When LaRh2O6 (P-31m) (under biaxial strain of +2.4% in the (10-10) plane, other dimensions fixed) is calculated with r²SCAN, the DOS within ~0.2 eV of E_F is 0.278 states/eV per atom, the spin polarization ratio near the Fermi energy is -91.12 %, the maximum local spin moment is 0.815 μB and the mean in-plane stress (negative in compression) is 6.851 GPa.
When MgZnPN3 (Cc) (ion: Mn2+, site: Zn) is calculated with a hybrid's calculation of manganese's light (HSE06 ΔSCF on r2SCAN+U's structure, scaled to measurement), the E_em(Mn²⁺) is 1.66 eV.
We ran r²SCAN on YbIn3 (Pm-3m) and found that its shortest Yb–In distance is 3.26 Å.
We ran r2SCAN+rVV10 on δ-Y2S3 (P21/m) and found that its theoretical band-gap energy is 1.82 eV. When it is measured, the band gap is 2.58 eV (monoclinic).
When GdSb3O9 (P21/m) is calculated with r²SCAN, the electron effective mass at 2° from the normal to the ab plane is 0.38 m_e, the electron effective mass along a direction 2° from [100] is 0.44 m_e and the electron mass parallel to the b-axis is 0.45 m_e.
We ran GGA-PBEsol on CaPdPtGe2 (P4/nmm) and found that its incompressibility is 114 GPa.
When Sr3Rh2Cu (R-3c) is calculated with r²SCAN, the principal component of the electric field gradient at the copper site is -3.22 ×10²¹ V/m², the quadrupole asymmetry parameter for copper is 0.00, the magnitude of the Cu quadrupole coupling constant is 17.1 MHz and the max. NQR freq. (Cu) is 8.56 MHz.
We ran r2SCAN+rVV10 on PtSSe on MoSTe and found that its interlayer adhesion energy is 16.14 meV/Å^2, its interlayer distance is 3.737 Å and its interfacial dipole is 0.115 eV.
When Ca2MgRh5B2 (P4/mbm) is calculated with r²SCAN, the interband part of Im ε(ω) at a photon energy of 3 eV is 8.3 and the interband part of Im ε(ω) at a photon energy of 5 eV is 6.5.
We ran r2SCAN+U on NiPt2O6 (P-31m) and found that its rms displacement of Ni along c at 298 K is 0.074 Å, its Ni RMS displacement ⊥ c at 298 K is 0.066 Å, its rms displacement of Pt along c at 298 K is 0.058 Å, its Pt RMS displacement ⊥ c at 298 K is 0.052 Å, its rms displacement of O along c at 298 K is 0.078 Å and its O RMS displacement ⊥ c at 298 K is 0.071 Å.
We ran optB86b-vdW on K2ReH9 (P-62m) and found that its formation enthalpy is -0.28 eV/atom.
When Ca3Ga2Ge3 (Cmcm) is calculated with r²SCAN, the average imaginary part of the interband relative permittivity (800–2500 nm) is 18.
When HfPtAl2 (Cmcm) is calculated with r²SCAN, the incompressibility is 155 GPa.
We ran r2SCAN+U on Ca3V2Si3O12 (P-1) and found that its cell volume per atom is 11.0 Å^3/atom.
When BaIn5 (P6/mmm) is calculated with PET-OMat-S (machine-learned potential), the shear modulus (VRH average) is 7.04 GPa, the Young's modulus (Voigt–Reuss–Hill average) is 19.64 GPa, the elastic stiffness constant C11 is 51.88 GPa, the elastic stiffness constant C12 is 47.09 GPa, the elastic stiffness constant C13 is 11.97 GPa and the elastic stiffness constant C33 is 46.92 GPa.
We ran r²SCAN on CsRb2AsF6 (P21/c) and found that its shortest As–F distance is 2.06 Å, its shortest Rb–F distance is 2.78 Å and its shortest Cs–F distance is 2.85 Å.
We ran r2SCAN+rVV10 on MAX-phase Ti2AlN (0001) on hexagonal Mn5Ge3 (11-20) and found that its W_sep is 4.03 J m-2, its shortest nearest-neighbour distance across the interface is 2.44 Å and its contact potential difference is 0.276 eV.
We ran r²SCAN on Ge3Si13 (P1) and found that its stiffness coefficient c45 is -7.1 GPa, its stiffness coefficient c46 is 9.0 GPa and its stiffness coefficient c56 is -2.8 GPa.
We ran r2SCAN+rVV10 shifted to the HSE06 gap on Fe2VSe3 (P21/m) and found that its c-axis refractive index at 589 nm is 3.15, its refractive index at 589 nm for light polarized along b is 3.86 and its refractive index at 589 nm normal to the bc plane is 3.37.
When NdAsO4 (I41/a) is calculated with SCAN+rVV10, the maximum local spin moment is 2.605 μB.
When LiGaO2 (Pna21) is calculated with HSE06, the theoretical smallest valence-to-conduction band separation at the same k-point is 5.12 eV. As measured, it has a band gap of 5.6 eV (powder, optical band gap).
When Au5GeBi (P4/mmm) is calculated with r²SCAN, the interband part of Im ε(ω) at a photon energy of 0.5 eV is 73, the interband part of Im ε(ω) at a photon energy of 0.75 eV is 49, the interband part of Im ε(ω) at a photon energy of 1 eV is 42, the interband part of Im ε(ω) at a photon energy of 1.25 eV is 42, the interband part of Im ε(ω) at a photon energy of 1.5 eV is 33 and the interband part of Im ε(ω) at a photon energy of 2 eV is 23.
We ran r²SCAN on Ba5AlRu2O11 (Pnma) and found that its principal component of the electric field gradient at the aluminum site is -1.55 ×10²¹ V/m², its quadrupole asymmetry parameter for aluminum is 0.70, its magnitude of the Al quadrupole coupling constant is 5.51 MHz and its max. NQR freq. (Al) is 1.53 MHz.
When a random alloy of MgZnSe (Mg content 37.5%) (P63mc) is calculated with HSE06, the theoretical fundamental gap including spin–orbit effects is 2.77 eV and the theoretical band-gap bowing is 0.31 eV.